| formula | space group | system | measured | theory | remark | result |
|---|---|---|---|---|---|---|
| argutite (GeO2) | - | Ga–N complex (Ga_Ge–N_O) | - | HSE06 | Ga_Ge–N_O(+3) has rearranged away from the named sites | metastable trap level Et − Ev (3+/2+) 1.57 eV; metastable trap depth Ec − Et (3+/2+) 2.17 eV |
| CuCNS | P63mc | +2.25% shear strain between [0001] and [11-20] | unstrained CuCNS (P63mc): band gap 3.6 eV | HSE06 | - | calculated band gap 3.49 eV |
| CaHg4F10 | I4/m | - | - | r2SCAN | - | energy above the hull (EAH) 0.0 meV/atom; E_coh 2.99 eV per atom; ρ 8.12 g/cm³; ΔEf with SOC -2.121 eV per atom |
| BaMgZn | C2/m | - | - | r2SCAN | - | DOS(EF) 0.84 per eV per atom |
| CaGeSi | R-3m | - | - | r2SCAN | - | imaginary part of the interband dielectric function at 0.5 eV 0.13; imaginary part of the interband dielectric function at 0.75 eV 0.30; imaginary part of the interband dielectric function at 1 eV 1.4; imaginary part of the interband dielectric function at 1.25 eV 2.9; imaginary part of the interband dielectric function at 1.5 eV 3.8; imaginary part of the interband dielectric function at 2 eV 9.2 |
| Pu2OCl3 | C2/m | - | - | r2SCAN | - | heat of formation -2.71 eV per atom |
| NbPd6Cu | Cmmm | P4/mmm order | - | r2SCAN | - | volume 14.7 Å³/atom |
| rhombohedral S | R-3 | -1.5% biaxial strain in the (11-20) plane | unstrained S (R-3): volume 23.56 Å³/atom (183 K, diffraction) | r2SCAN+D3(BJ) | - | volume 22.6 Å³/atom |
| Sc2VNi9 | P4/mmm | Zr-on-vanadium substitution (Zr_V), 1 in 4 | - | PBEsol | - | electronic density of states near the Fermi level (within about 0.4 eV) 0.775 states/eV per atom |
| Ag6Cu | Immm | - | - | r2SCAN+SOC | - | electronic density of states near the Fermi level (within about 0.4 eV) 0.254 states/eV per atom |
| Mn2GaS4 | Fd-3m | - | - | r2SCAN | - | CIELAB lightness L* 48; CIELAB a* -7; yellowness (b*) -14; CIELAB chroma C* 16 |
| Pd8Sn3 | C2/m | +1.5% uniaxial strain along [100] | - | PBEsol | doubtful: the average over energy may be far from the value at the Fermi level itself, and can even change the other way | electronic density of states near the Fermi level (within about 0.4 eV) 0.446 states/eV per atom |